Calculated properties

Q: What does r2SCAN+rVV10 give for Cs3Sr2Cl7 (I4/mmm)?
A: The ΔEf is -2.62 eV per atom.

Q: What does r2SCAN+rVV10 give for In2Sn2S5 (Pmmn)?
A: The ΔEf is -0.59 eV per atom.

Task: estimate the r²SCAN result for Ca2Cu3AgSn4 (P-4m2, #115).
Answer: ΔEf -0.30 eV per atom

Q: What does SevenNet-0 (machine-learned potential) give for PdAuSn (F-43m)?
A: The ΔEf is -0.17 eV per atom.

Task: estimate the r²SCAN result for BaPd2Al2 (I4/mmm).
Answer: ΔEf -0.69 eV per atom

Q: What does r2SCAN+rVV10 give for In6SnBr8 (R-3, #148)?
A: The ΔEf is -0.71 eV per atom.

Task: estimate the PBEsol result for Cs3AuBr2 (I4/mmm).
Answer: ΔEf -1.31 eV per atom

Task: estimate the r²SCAN result for ordered Zr2As0.25P0.75 (I4mm, #107).
Answer: ΔEf -1.07 eV per atom

Q: What does PET-OMat-S (machine-learned potential) give for CuSbSe (P2_13, #198)?
A: The ΔEf is -0.07 eV per atom.

Q: What does r²SCAN give for NaBaBiZrO6 (F-43m, #216)?
A: The ΔEf is -2.40 eV per atom.

Task: estimate the MACE-MPA-0 (machine-learned potential) result for URuGa5 (P4/mmm) (remark: not the ground state).
Answer: ΔEf -0.36 eV per atom

Q: What does r²SCAN give for IrNi7 (Fm-3m, #225)?
A: The ΔEf is 0.01 eV per atom.

Q: What does r²SCAN give for RhPd3Si2 (Pmc21)?
A: The ΔEf is -0.70 eV per atom.

Task: estimate the PBEsol result for ZrPd3 (Pm-3m).
Answer: ΔEf -0.84 eV per atom
As measured, ZrPd3 (P63/mmc) has a formation enthalpy of -338 kJ/mol, or -0.875 eV per atom.

Task: estimate the PBEsol result for Ga6P5Sb (P3m1, #156).
Answer: ΔEf -0.30 eV per atom

Task: estimate the r²SCAN result for Ti5C4O (C2/m, #12).
Answer: ΔEf -1.40 eV per atom

Task: estimate the r²SCAN result for SrAl2H8 (C2/m, #12).
Answer: ΔEf -0.25 eV per atom

Q: What does r²SCAN give for CdTaSbO6 (P-31c, #163)?
A: The ΔEf is -2.09 eV per atom.

Task: estimate the BEEF-vdW result for CdI2-type cobaltous bromide.
Answer: ΔEf -0.36 eV per atom
When CoBr2 (P-3m1) is measured, the formation enthalpy is -0.802 eV/atom (298 K).

Q: What does SevenNet-l3i5 (machine-learned potential) give for ordered Mg0.75Hg0.25Se (Pmm2, #25)?
A: The ΔEf is -0.97 eV per atom.

Q: What does r²SCAN give for ordered Sc2P0.5As0.5Bi (P2/m, #10)?
A: The ΔEf is -1.23 eV per atom.

Task: estimate the r²SCAN result for Ti6NiCu (I4/mmm, #139).
Answer: ΔEf -0.10 eV per atom

Task: estimate the LDA result for Li2RuZnC6N6 (Fm-3m, #225) (remark: doubtful: it includes the strain energy of another functional's geometry).
Answer: ΔEf 0.10 eV per atom

Q: What does PBEsol give for CsSbTe (P2_1/m, #11)?
A: The ΔEf is -0.52 eV per atom.